DFT results

Crystal, Space group, System, Method, Remark, Result, measured
monoclinic Tl₃Er₂YSe₆, C2/m, -, r2SCAN+rVV10, -, field gradient Vzz (Y) 0.94 ×10²¹ V/m²; field gradient's asymmetry (Y) 0.21, -
orthorhombic In₂BiTe(001) surface, Cmcm, 12.3 Å film, r2SCAN+D4, -, surface energy 0.29 J/m2, -
MgTi2Nb, P4/mmm, "(110) surface, 11.7 Å film", r2SCAN+SOC, -, density of states within about 0.2 eV of the Fermi level 1.308 states/eV per atom, -
monoclinic NaYI₄, P2/c, -, "an estimate of Ce³⁺'s light (r2SCAN+U ΔSCF and a learned potential's force constants, scaled to measurement)", -, estimated energy of Ce³⁺'s 5d-4f emission 3.07 eV, -
ordered Hf₀.₅Zr₀.₅O₂, Pc, "gallium substitutional on hafnium neighboring a tungsten substitutional on hafnium, an ordered alloy", r²SCAN, some electrons of Ga_Hf–W_Hf(-7) may be the host's own; Ga_Hf–W_Hf(-7) may not be converged; the host may rearrange around Ga_Hf–W_Hf(-7); some electrons of Ga_Hf(-3) may be the host's own; the host may rearrange around Ga_Hf(-3); some electrons of W_Hf(-4) may be the host's own; a level of Ga_Hf–W_Hf may be missing, binding energy (positive if they attract) (Ga_Hf(-3) + W_Hf(-4) → Ga_Hf–W_Hf(-7)) -0.35 eV, -
cubic CaCu₃Ga₂Sb₂O₁₂, Pn3̄, at 600 K, r²SCAN, -, frequency below which heat is carried (50%) 77 cm-1; frequency below which heat is carried (90%) 188 cm-1, -
cubic CrMn₂Ru, Fm3̄m, -, r²SCAN, -, absorption of a small sphere in water (400 to 700 nm) 9.8 μm²/μm³; absorption of a small sphere in water (700 to 1350 nm) 3.6 μm²/μm³, -
tetragonal Pd₂Be, I4/mmm, -, r²SCAN, -, width of hyperbolic range 0.00 eV; mean interband ε2 from 800 to 2500 nm 21, -
C26H20B2F8N8Pd, P-1, -, r2SCAN+rVV10 shifted to the HSE06 gap, -, refractive index at 589 nm (at 31° from a) 1.51; refractive index at 589 nm (at 37° from c) 1.97; refractive index at 589 nm (at 41° from b) 2.16, -
rhombohedral strontium orthoborate, R3̄c, -, HSE, -, calculated least direct gap 6.45 eV, -
kagome iron monostannide, P6/mmm, dilute solid solution of manganese, r²SCAN, it replaces Fe; with a chemical potential of 0.0 eV for the replaced atom, heat of solution from its element -0.21 eV, -
Nb(110)–SnO₂(100) interface, -, -, r2SCAN+rVV10 with HSE06 band edges, the interface didn't stay intact, electron barrier -0.85 eV, -
rhombohedral KTmSe₂, R3̄m, -, r2SCAN+rVV10, -, hole mass (in the ab plane) 0.48 m_e; hole mass (along c) 3.1 m_e, -
orthorhombic Ac₃CoO₆, Cmc2₁, -, r2SCAN+U, -, mean Bader charge (Co) 1.55 e; mean Bader charge (Ac) 2.26 e; mean Bader charge (O) -1.39 e, -
Sc3As2S, Immm, -, r²SCAN, -, phonon energy below which half of the resistivity at 77 K lies 22 meV, -
monoclinic hafnium(IV) nitride, C2/m, electron carriers, HSE06 with spin–orbit coupling, -, Seebeck coefficient at 900 K (doping 1e+18 per cm³) -630 μV/K; Seebeck coefficient at 900 K (doping 1e+19 per cm³) -432 μV/K; Seebeck coefficient at 900 K (doping 1e+20 per cm³) -238 μV/K; Seebeck coefficient at 900 K (doping 1e+21 per cm³) -76 μV/K, -
Pm-3m TbMg(111) on C2/c Ta2O5(100), -, -, r2SCAN+rVV10, -, shortest distance across 2.22 Å; interface dipole -1.64 eV, -
orthorhombic YNbC₂, Pnma, -, r²SCAN, -, colour CIELAB (L*) 72; colour CIELAB (a*) 1; colour CIELAB (b*) 4; colour CIELAB (C*) 4, -
tetragonal titanium oxyfluoride, P4/mmm, -, HSE, -, calculated smallest direct gap 3.822 eV, -
hexagonal TaSnSe₂, P6₃/mmc, -, rev-vdW-DF2, doubtful: it includes the strain energy of another functional's geometry, formation energy -0.64 eV/atom, -
cubic Zn₃BeSe₄, P4̄3m, "nickel substitutional on zinc, in the growth that favours it most", r2SCAN with HSE06 band edges, -, formation energy with Fermi level at valence band top (charge +2) 1.18 eV; formation energy with Fermi level at valence band top (charge +1) 0.29 eV; formation energy with Fermi level at valence band top (charge 0) 0.44 eV; formation energy with Fermi level at valence band top (charge -1) 2.32 eV; formation energy with Fermi level at valence band top (charge -2) 5.72 eV, -
h-BN, P63/mmc, +4.5% shear strain between [1-100] and [0001], vdW-DF3-opt2, doubtful: the differences between the cells may be largely numerical noise or rounding; without LO-TO splitting, highest zone-center phonon 1348 cm-1, "unstrained BN (hexagonal, P63/mmc): highest zone-centre phonon = 1370 cm⁻¹ (Lorentz oscillator parameters from literature infrared data)"
monoclinic LaAs₂P, Pm, at 600 K, r²SCAN, -, median free path (heat carriers) 15 nm; median speed (heat carriers) 2.2 km/s; median lifetime (heat carriers) 6.2 ps, -
trigonal ZnPdO₃, P3̄1c, -, HSE, -, calculated band gap 2.51 eV, -